compound	space group	system	functional	remark	result	experiment
NiCoCr4S8	F-43m	-	hybrid DFT (HSE06)	-	electronic permittivity 8.64; refractive index 2.94; birefringence 0.000; reflectance below the gap 0.242; electronic polarisability 41.4 Å³ per formula unit	-
potassium metavanadate	Pma2	-	DFT (r2SCAN)	-	electronic permittivity 3.05; lowest optical vibration at Γ -26 cm⁻¹; highest vibration at Γ, with the longitudinal shift 1030 cm⁻¹	-
bismuth scandate	C2/m	-	DFT (r2SCAN)	has imaginary modes	electronic permittivity 5.21; refractive index 2.28; birefringence 0.073; reflectance below the gap 0.153; electronic polarisability 9.97 Å³ per formula unit; highest polar longitudinal frequency 632 cm-1	-
ZnBeSi2N4	I-4	-	hybrid DFT (HSE06)	-	electronic permittivity 4.49; refractive index 2.12; birefringence 0.001; reflectance below the gap 0.129; electronic polarisability 9.52 Å³ per formula unit	-
Ca3GaAs3	Pnma	-	DFT (r2SCAN)	-	electronic permittivity 9.44; ionic permittivity 8.82; refractive index 3.07; birefringence 0.187; reflectance below the gap 0.259; electronic polarisability 30.3 Å³ per formula unit	-
Mg2Cd2TeSe3	C2	-	hybrid DFT (HSE06)	-	electronic permittivity 5.28; refractive index 2.30; birefringence 0.004; reflectance below the gap 0.155; electronic polarisability 32.3 Å³ per formula unit	-
La2CoRuO6	P2_1/c	-	hybrid DFT (HSE06)	-	electronic permittivity 5.46; refractive index 2.34; birefringence 0.046; reflectance below the gap 0.161; electronic polarisability 17.9 Å³ per formula unit	-
LaRuF6	Fm-3m	-	hybrid DFT (HSE06)	-	electronic permittivity 2.17; refractive index 1.47; birefringence 0.000; reflectance below the gap 0.037; electronic polarisability 10.8 Å³ per formula unit	-
Zn2VO(PO4)2	I4cm	-	hybrid DFT (HSE06)	-	electronic permittivity 2.74; refractive index 1.66; birefringence 0.034; reflectance below the gap 0.061; electronic polarisability 15.8 Å³ per formula unit	-
vacancy-ordered double perovskite cesium platinum iodide	-	-	r2SCAN and r2SCAN+rVV10	-	electronic permittivity 5.22; ionic permittivity 2.18; refractive index 2.28; birefringence 0.000; reflectance below the gap 0.153; electronic polarisability 50.7 Å³ per formula unit	-
2H-SnS2	P-3m1	on the r2SCAN+rVV10 structure	DFT (r2SCAN)	-	electronic permittivity 6.72	electronic permittivity = 5.7 (along c)
Ag2TeS3	Cc	-	hybrid DFT (HSE06)	-	electronic permittivity 6.86; refractive index 2.62; birefringence 0.192; reflectance below the gap 0.200; electronic polarisability 22.4 Å³ per formula unit	-
HZO	P2_1	-	DFT (r2SCAN)	-	electronic permittivity 4.87; ionic permittivity 18.8; refractive index 2.21; birefringence 0.059; reflectance below the gap 0.142; electronic polarisability 9.09 Å³ per formula unit	-
Mg2MnN3	Cmc2_1	-	hybrid DFT (HSE06)	-	electronic permittivity 6.41; refractive index 2.53; birefringence 0.189; reflectance below the gap 0.188; electronic polarisability 10.8 Å³ per formula unit	-
HfSnO4	I4_1md	-	hybrid DFT (HSE06)	-	electronic permittivity 4.00; refractive index 2.00; birefringence 0.105; reflectance below the gap 0.111; electronic polarisability 8.85 Å³ per formula unit	-
Cd2TeSe	P-4m2	-	hybrid DFT (HSE06)	-	electronic permittivity 6.63; refractive index 2.58; birefringence 0.003; reflectance below the gap 0.194; electronic polarisability 19.6 Å³ per formula unit	-
C6H3Li2N3O7	P2_1	-	hybrid DFT (HSE06)	-	electronic permittivity 2.57; refractive index 1.60; birefringence 0.232; reflectance below the gap 0.054; electronic polarisability 17.5 Å³ per formula unit	-
Ag(O2)2F	C2/m	-	hybrid DFT (HSE06)	-	electronic permittivity 2.89; refractive index 1.70; birefringence 0.219; reflectance below the gap 0.067; electronic polarisability 7.64 Å³ per formula unit	-
RbSc2TaO6	R-3	-	PBE0	-	electronic permittivity 2.97; lowest optical vibration at Γ 44 cm⁻¹; highest vibration at Γ, with the longitudinal shift 723 cm⁻¹	-
mariinskite (beryllium chromite)	-	-	r2SCAN+U and HSE06	-	electronic permittivity 4.46; ionic permittivity 4.30; refractive index 2.11; birefringence 0.070; reflectance below the gap 0.128; electronic polarisability 8.11 Å³ per formula unit	-
AuGaCr4S8	F-43m	-	r2SCAN and PBEsol+U	-	electronic permittivity 11.7; ionic permittivity 2.42; refractive index 3.42; birefringence 0.000; reflectance below the gap 0.299; electronic polarisability 47.6 Å³ per formula unit	-
AgZn2AlS4	I-42m	-	DFT (r2SCAN)	-	electronic permittivity 5.40; ionic permittivity 2.86; refractive index 2.32; birefringence 0.032; reflectance below the gap 0.159; electronic polarisability 23.1 Å³ per formula unit	-
SrGa2As2	P2/m	-	DFT (r2SCAN)	-	electronic permittivity 11.58; lowest optical vibration at Γ 47 cm⁻¹; highest vibration at Γ, with the longitudinal shift 283 cm⁻¹; largest principal static permittivity 18.6	-
Ca4SnTe5	I4/mmm	-	r2SCAN and r2SCAN+rVV10	-	electronic permittivity 10.9; refractive index 3.31; birefringence 0.874; reflectance below the gap 0.287; electronic polarisability 58.8 Å³ per formula unit; highest polar longitudinal frequency 215 cm-1	-